Formula	Symmetry	System	experimental value	Method	Remark	Net magnetic moment [μB/atom]
Ti3Pd4In2	P-3m1	(10-10) surface, 7.7 Å film	-	r2SCAN+D3(BJ)	-	0.21
CoMn$_{2}$Pd$_{3}$	Cmmm, orthorhombic	-	-	r²SCAN	-	1.84
Cu3Au-type MnPt$_{3}$	-	(111)-plane biaxial strain: +1%	unstrained MnPt3 (Pm-3m): saturation moment per atom = 1.01 μB	OFR2	-	1.08
AlTb$_{3}$	Pm$\bar{3}$m, cubic	-	-	r²SCAN	4f moments left out; the magnetic order is undecided	0.18
F$_{4}$PdSr	I4/mcm, tetragonal	-	-	r²SCAN	-	0.00
Cr$_{2}$Si	I4/mcm, tetragonal	-	-	r²SCAN	-	0.00
Cl$_{6}$InV$_{2}$	P2/m, monoclinic	-	-	r2SCAN+rVV10	-	0.00
F$_{8}$Na$_{3}$Y	Immm, orthorhombic	-	-	r²SCAN	-	0.00
BiI$_{6}$MnRb	P312, trigonal	-	-	r2SCAN+U+rVV10	-	0.00
CoO$_{8}$Pu$_{2}$Zn	Cmmm, orthorhombic	-	-	r2SCAN+U	-	0.00
Sr5C2Te	Cm	-	-	r²SCAN	-	0.01
Mo$_{3}$O$_{16}$P$_{3}$	P$\bar{1}$, triclinic	-	-	r2SCAN+U	-	0.05
CaN$_{3}$NbO$_{3}$ScTa	R3, rhombohedral	-	-	HSE06	-	0.00
Sr2FeAlO6	P4/mmm	-	-	r2SCAN+U	-	0.41
Ga$_{3}$La$_{3}$Zn	C2/m, monoclinic	-	-	r²SCAN	-	0.05
InLa$_{2}$OSc	P4/mmm, tetragonal	-	-	r²SCAN	-	0.12
InP	-	-	-	r2SCANh	-	0.00
Cs2K4Pd3C6	P31m	-	-	r²SCAN	-	0.00
F$_{8}$K$_{2}$NpSr	Pmmm, orthorhombic	-	-	r²SCAN	-	0.25
WCoIr2	Cmcm	-	-	r²SCAN	-	0.00
Zr2Ni3	Fdd2	-	-	r²SCAN	-	0.00
EuO$_{4}$Sb	P2$_{1}$/c, monoclinic	-	-	r²SCAN	-	1.00
Ta2MoO7	Pnna	-	-	r2SCAN+U+rVV10	the magnetic order is undecided	0.20
GdZn3O4	P21/m	-	-	r²SCAN	the magnetic order is undecided	0.00